SevenNet-0 (machine-learned potential) run on K3H2Cl in P-3m1 finished: lowest optical phonon frequency at Γ (imaginary shown as negative) = 68.67 cm^-1
PET-OMat-S+D3(BJ) (machine-learned potential) run on In3GaSe3S in R3m, at a pressure of 2 GPa finished: lowest optical phonon frequency at Γ (imaginary shown as negative) = 22.26 cm^-1
MACE-MPA-0+D3(BJ) (machine-learned potential) run on InAlTe3 in P21/m, +1.2% shear strain between [010] and [001] finished: lowest optical phonon frequency at Γ (imaginary shown as negative) = 27.28 cm^-1
PET-OMat-S (machine-learned potential) run on Ir2B3 in P63/mmc finished: lowest optical phonon frequency at Γ (imaginary shown as negative) = 69.13 cm^-1
DFT (PBEsol) run on CsGeO6I in P312, constrained to the RbGeO6I lattice finished: lowest optical phonon frequency at Γ (imaginary shown as negative) = 74.04 cm^-1, mean clamped-ion dielectric constant = 3.283, long-wavelength index of refraction (isotropic average) = 1.812, birefringence Δn (ne − no) = -0.196
PET-MAD-S 1.6 (machine-learned potential) run on MgGa4P4S in R3m finished: lowest optical phonon frequency at Γ (imaginary shown as negative) = 48.30 cm^-1
DFT (r2SCAN) run on InGa3PSb2As in Pmm2, under uniaxial strain of -3% in the [001] direction, other dimensions fixed finished: lowest optical phonon frequency at Γ (imaginary shown as negative) = 56.70 cm^-1
DFT-LDA run on rutile germanium dioxide finished: lowest optical phonon frequency at Γ (imaginary shown as negative) = 148.7 cm^-1, mean clamped-ion dielectric constant = 4.302, long-wavelength index of refraction (isotropic average) = 2.074, birefringence Δn (ne − no) = 0.076 [lab value: electronic permittivity 4.4 (along c), refractive index 2.05 (tetragonal, rutile); GeO2 (hexagonal, P3121): size of the birefringence 0.04]
DFT (PBEsol) run on Ge2N2O in Cmc21 finished: lowest optical phonon frequency at Γ (imaginary shown as negative) = 136.3 cm^-1, mean clamped-ion dielectric constant = 4.158, long-wavelength index of refraction (isotropic average) = 2.039 [lab value: Ge2N2O (phase not stated): refractive index 1.8 (film, GeO2 layer nitrided by long ammonia anneal)]
PET-OMat-S (machine-learned potential) run on Ti2Pd2Zn2InAl in P-4m2 finished: lowest optical phonon frequency at Γ (imaginary shown as negative) = 38.87 cm^-1
DFT (PBEsol) run on RbLi2P in R-3m finished: lowest optical phonon frequency at Γ (imaginary shown as negative) = 53.36 cm^-1, lattice thermal conductivity (κxx + κyy + κzz)/3 at 300 K = 2.544 W/(m K), lattice contribution to the thermal conductivity normal to the c axis at 300 K = 3.376 W/(m K), lattice thermal conductivity parallel to c (300 K) = 0.880 W/(m K), lattice thermal conductivity (κxx + κyy + κzz)/3 at 300 K with one isotope per element = 2.600 W/(m K)
hybrid DFT (HSE06) run on BiMoN3 in Cmcm, (001) biaxial strain, ε = -3% finished: lowest optical phonon frequency at Γ (imaginary shown as negative) = -47.31 cm^-1
DFT (r2SCAN) run on ordered Si0.5Sn0.5 in P63mc, (0001) in-plane biaxial strain of -1.5%, no out-of-plane cell relaxation finished: lowest optical phonon frequency at Γ (imaginary shown as negative) = 37.13 cm^-1
DFT (PBEsol) run on Pb2AlTaO6 in Fm-3m, at a pressure of 1.5 GPa finished: lowest optical phonon frequency at Γ (imaginary shown as negative) = 21.71 cm^-1
DFT (r2SCAN) run on Hg2MgTe3 in Imm2 finished: lowest optical phonon frequency at Γ (imaginary shown as negative) = 21.71 cm^-1, lattice thermal conductivity (κxx + κyy + κzz)/3 at 300 K = 0.977 W/(m K), lattice thermal conductivity (κxx + κyy + κzz)/3 at 300 K with one isotope per element = 0.981 W/(m K)
DFT (PBEsol) run on Cu3Ag in Cmmm finished: lowest optical phonon frequency at Γ (imaginary shown as negative) = 74.17 cm^-1
DFT (PBEsol) run on ZnSiN2 in R-3m, at 8 GPa finished: lowest optical phonon frequency at Γ (imaginary shown as negative) = 115.1 cm^-1, lattice thermal conductivity (κxx + κyy + κzz)/3 at 300 K = 17.23 W/(m K), lattice contribution to the thermal conductivity normal to the c axis at 300 K = 21.57 W/(m K), lattice thermal conductivity (κxx + κyy + κzz)/3 at 300 K with one isotope per element = 17.81 W/(m K)
MACE-MPA-0 (machine-learned potential) run on PtFe15 in Pm-3m finished: lowest optical phonon frequency at Γ (imaginary shown as negative) = 113.8 cm^-1
DFT (PBEsol) run on Sr2RhAg in P4/mmm finished: lowest optical phonon frequency at Γ (imaginary shown as negative) = 72.77 cm^-1
DFT (PBEsol) run on Cd3Zn4Se7 in R3 finished: lowest optical phonon frequency at Γ (imaginary shown as negative) = 49.23 cm^-1
DFT (r2SCAN) run on Cu3Au-type NbIr3, at a pressure of 2 GPa finished: lowest optical phonon frequency at Γ (imaginary shown as negative) = 138.6 cm^-1
DFT (r2SCAN) run on indium disilicate (In2Si2O7) in P21/c finished: lowest optical phonon frequency at Γ (imaginary shown as negative) = 71.55 cm^-1, mean clamped-ion dielectric constant = 3.248, long-wavelength index of refraction (isotropic average) = 1.802
DFT (r2SCAN) run on ScZr2HgN in P4/mmm finished: lowest optical phonon frequency at Γ (imaginary shown as negative) = 102.8 cm^-1
rev-vdW-DF2 run on Au2ZnGe in Fm-3m finished: lowest optical phonon frequency at Γ (imaginary shown as negative) = 65.33 cm^-1
DFT (PBEsol) run on SrPd2SiAs in I4mm finished: lowest optical phonon frequency at Γ (imaginary shown as negative) = 79.58 cm^-1
PET-OMat-S (machine-learned potential) run on NaLiHfF6 in P312 finished: lowest optical phonon frequency at Γ (imaginary shown as negative) = 114.5 cm^-1
DFT (r2SCAN) run on ScHfMo4 in F-43m finished: lowest optical phonon frequency at Γ (imaginary shown as negative) = 138.4 cm^-1
PET-MAD-S 1.6 (machine-learned potential) run on BaCaMg in Imma finished: lowest optical phonon frequency at Γ (imaginary shown as negative) = 53.09 cm^-1
DFT (PBEsol) run on RbNa2SbO4 in I-42m finished: lowest optical phonon frequency at Γ (imaginary shown as negative) = 92.21 cm^-1, mean clamped-ion dielectric constant = 2.908, long-wavelength index of refraction (isotropic average) = 1.705, birefringence Δn (ne − no) = 0.018
DFT (r2SCAN) run on CdSiF6 in R-3 finished: lowest optical phonon frequency at Γ (imaginary shown as negative) = 121.1 cm^-1, mean clamped-ion dielectric constant = 2.109, long-wavelength index of refraction (isotropic average) = 1.452, birefringence Δn (ne − no) = 0.008
MACE-MPA-0 (machine-learned potential) run on La2Ni2AsP in P-6m2 finished: lowest optical phonon frequency at Γ (imaginary shown as negative) = 82.53 cm^-1
CHGNet 0.3.0 (machine-learned potential) run on NaIrF6 in R-3 finished: lowest optical phonon frequency at Γ (imaginary shown as negative) = 58.46 cm^-1